Simulation summary

MACE-MPA-0 (machine-learned potential) gives LuAlO3 [P21/m] a cell volume per atom of 13.0 Å³ per atom.
HSE06 predicts that LiMnV(PO4)2F2 [P1] has a calculated direct gap Eg^dir of 3.11 eV.
r2SCAN predicts that the (012) surface of FeCo3B4 [Pm] has a surface energy σ of 2.22 J/m^2.
HSE06 predicts that MgLi2Si [P-43m] has a calculated band-gap energy of 0.51 eV.
OFR2 gives TiPdGe [P-6m2] a cell volume per atom of 15.1 Å³ per atom. Experimentally, TiPdGe (P-62m) has a volume of 15.52 Å³/atom (293 K, diffraction).
r2SCAN gives La2RhAg [P21/m] a calculated band-gap energy of 0.00 eV.
r2SCAN+rVV10 predicts that PdCoO2(01-12)/Ti2AlN(10-10) has an interfacial work of separation of 2.18 J/m^2, a minimum distance across the interface d_min of 1.95 angstrom and a contact potential difference V_CPD of 1.09 eV.
HSE06 predicts that Al3In2PAs4 [I-4m2] (at 2 GPa) has a calculated band-gap energy of 1.91 eV.
r2SCAN+U+rVV10 gives TlAg2MoCl6 [R-3] a hole effective mass in the ab plane of 4.9 mₑ and a m*h,∥c of 11 mₑ.
r2SCAN gives Fe2Ca2P2N [C2/m] a Pugh's ratio B/G of 1.57, a longitudinal wave velocity of 6.04 km/s, a shear wave velocity of 3.54 km/s, an average speed of sound of 3.93 km/s, a Debye temperature (ΘD) of 460 K and a κL,min of 1.1 W/(m·K).
r2SCAN+rVV10 predicts that AgBiSn2Se4 [P2/m] has an interband ε2 at 0.5 eV of 12, an interband ε2 at 0.75 eV of 18, an interband ε2 at 1 eV of 32, an interband ε2 at 1.25 eV of 33, an interband ε2 at 1.5 eV of 39 and an interband ε2 at 2 eV of 29.
PBEsol+DMFT gives NbMgO3 [Cmcm] a largest local d moment surviving at long times in the paramagnet of 0.130 μ_B, a max. instantaneous d moment of 1.448 μ_B and a m*/m_band of 1.210.
r2SCAN+rVV10 with HSE06 band edges gives a BaZrO3(100)/orthorhombic SrZrO3(010) stack a valence-band edge of the film above that of the substrate of 0.37 eV and a conduction-band edge of the film above that of the substrate of -0.25 eV.
HSE06 gives AlZn3Ca [I4mm] a bulk elastic modulus of 55 GPa.
r2SCAN shifted to the HSE06 gap gives Ta2Lu2O7Cl2 [C2/m] a refractive index n for 589 nm light polarised at 46° to the c axis of 2.10, a n(589 nm) at 21° from the a axis of 2.13 and a refractive index along the b axis at 589 nm of 2.13.
r2SCAN+rVV10 predicts that SnY4GeSe2 [I-4m2] has a DOS at EF with SOC of 0.14 per eV per atom.
r2SCAN gives GaCoLa3S7 [P63] (at T = 300 K) a lattice contribution to the thermal conductivity parallel to a of 1.2 W/(m·K), a b-axis lattice thermal conductivity of 1.2 W/(m·K) and a lattice part of the thermal conductivity along c of 1.7 W/(m·K).
r2SCAN gives MgIr2Ge [Fm-3m] a cell volume per atom of 14.1 Å³ per atom.
r2SCAN+rVV10 predicts that amorphous B74N26 at 3.061 g/cm³ (remark: a learned potential made the glass; the glass is under strong stress) has a clamped-ion relative permittivity of 13.5 and a static dielectric constant κ of 19.6.
r2SCAN gives a (101) slab of Mg7CuO8 [P4/mmm] (outermost layer CuMgO2, subsurface Mg2O2 and, on the other side, outermost layer Mg2O2, subsurface Mg2O2 and Mg2O2) an avg. surface energy γs of 1.77 J/m^2 and an isotropic part of the mean tensile surface stress of 1.6 N/m.
r2SCAN+rVV10 predicts that Na3Ho2ScSe6 [C2/m] (remark: 4f levels left out) has an energy above the convex hull of 5 meV per atom and a density ρ of 5.28 g/cm³.
r2SCAN predicts that ZnZrSc2 [P4mm] has a density of states at the Fermi energy of 0.87 per eV per atom.
PBEsol predicts that SrYLuF8 [C2] has a median of the energy distribution of optical transitions of 12.12 eV and a ΔE_mix vs. C2/m SrY2F8 and C2/m SrLu2F8 of 0.355 meV per atom.
r2SCAN+rVV10 predicts that V2ZrS4Se2 [P-3m1] has a total magnetic moment per atom of 0.23 μB/atom.
r2SCAN+rVV10 predicts that C7H6AgNO2 [Pna21] has a Pugh's ratio B/G of 2.96, a longitudinal wave velocity of 3.19 km/s, a shear wave velocity of 1.54 km/s, an average speed of sound of 1.73 km/s, a Debye temperature (ΘD) of 240 K and a κL,min of 0.76 W/(m·K).
r2SCAN predicts that Sn2AgNiLa [P4/nmm] has an unscreened intraband plasma energy of 4.48 eV, a smallest principal value of unscreened ħω_p of 3.60 eV, a first (lowest) plasmon energy of 12.88 eV, a solar energy absorption of an opaque layer of 46 %, a daylight transmittance of a 10 nm film of 31 % and an energy width ΔE of the hyperbolic window of 0.00 eV.
PBEsol predicts that Ni2Mo3O8 [P63mc] (-1% uniaxial strain along [0001]) (remark: doubtful: a label or description may not fit the structure that was computed) has a total magnetic moment per atom of 0.30 μB/atom.
r2SCAN gives Ag5Zn3 [Cmmm] a N_4d(EF) of Ag in states/(eV·Ag atom) of 0.038 and a N_3d(EF) of Zn in states/(eV·Zn atom) of 0.004.
r2SCAN gives LaCu2Au [Cmcm] a reflectance at a wavelength of 450 nm of 50 %, a reflectance at a wavelength of 550 nm of 52 %, a reflectance at a wavelength of 633 nm of 58 % and a reflectance at a wavelength of 650 nm of 59 %.
r2SCAN predicts that PdSrBaO3 [Imm2] has a Kurtz–Perry effective second-harmonic generation coefficient dKP of 9.74 pm/V, a maximum SHG coefficient d for parallel pump and harmonic polarizations of 17.6 pm/V and a Miller coefficient of 0.115 pm/V.
r2SCAN predicts that FeAlAm3S7 [P63] has a shortest Al–S distance of 2.23 angstrom, a shortest Fe–S distance of 2.43 angstrom and a shortest Am–S distance of 2.82 angstrom.
r2SCAN gives Pt2GeSn [Fdd2] a density of states within about 0.4 eV of the Fermi energy of 0.379 states/eV per atom and a ΔE relative to the Pmmn configuration of 11.32 meV per atom.